BaSm2NiO5 (Immm, no. 71) by r²SCAN+U => lowest optical vibration at Γ in either order 10 cm⁻¹, spin-phonon shift at Γ 76 cm⁻¹
half-Heusler LuPdSb by LDA => shear modulus (Hill average) 53.10 GPa, Young's modulus (Hill average) 137.8 GPa, elastic constant C11 173.5 GPa, elastic constant C12 83.65 GPa, elastic constant C44 59.40 GPa
MnGa2Se4 (I-4) by r²SCAN+rVV10 => density 4.92 g/cm³, energy above competing phases -9 meV/atom, cohesive energy 3.68 eV/atom
CsTi2O3F3 (R3m), temperature: 300 by PET-MAD, anharmonic (SCPH), static frequency at 300 K, on a structure that the potential relaxed and DFT didn't => static frequency of the lowest optical mode at Γ at 300 K by SCPH in a learned potential 56 cm⁻¹
KLi3Br4 (Pm-3m, no. 221) by r²SCAN => calculated band gap 5.04 eV
tetragonal PbTiO3, +1.6% biaxial strain in the (001) plane by GGA-PBE (remark: doubtful: it relaxed to a cell whose proportions differ from the given one's by over 8%) => lowest optical phonon at the zone centre (negative if imaginary) 96.17 cm⁻¹
cubic SrF2 (Fm-3m), -0.75% biaxial strain in the (110) plane by WC => volume 15.8 Å³ per atom [experiment: unstrained SrF2 (Fm-3m): volume 16.26 Å³/atom (diffraction)]
Be7GeN6 (R-3m, no. 166) by r²SCAN => formation energy -1.02 eV per atom
LiAlGeSe4 (I-4, no. 82) by r²SCAN+rVV10 => net magnetic moment 0.00 μB per atom
ThMgAl (Imma, no. 74) by r²SCAN => net magnetic moment 0.00 μB per atom
rock-salt SrO (Fm-3m), -1% biaxial strain in the (001) plane by GGA-PBEsol => lowest optical phonon at the zone centre (negative if imaginary) 185.5 cm⁻¹
NaGeI3 (R3c) by r²SCAN+rVV10 => formation energy -0.73 eV per atom
SrAlBO4 (P21/c, no. 14) by r²SCAN => net magnetic moment 0.00 μB per atom
CuMo6S8 (P1, no. 1) by r²SCAN => formation energy -0.74 eV per atom
rock-salt CaS, +1.6% biaxial strain in the (111) plane by PBE+D3 => energy relative to the unstrained cell 3.860 meV/atom, mean in-plane stress, positive in tension 1.723 GPa
FePd2Au (P4/mmm, no. 123) by r²SCAN => largest atomic moment 3.58 μB, magnetisation 0.00 T, size of the spin polarisation at Fermi level 0.0 %, lead of parallel spins over the best other order -73 meV per magnetic atom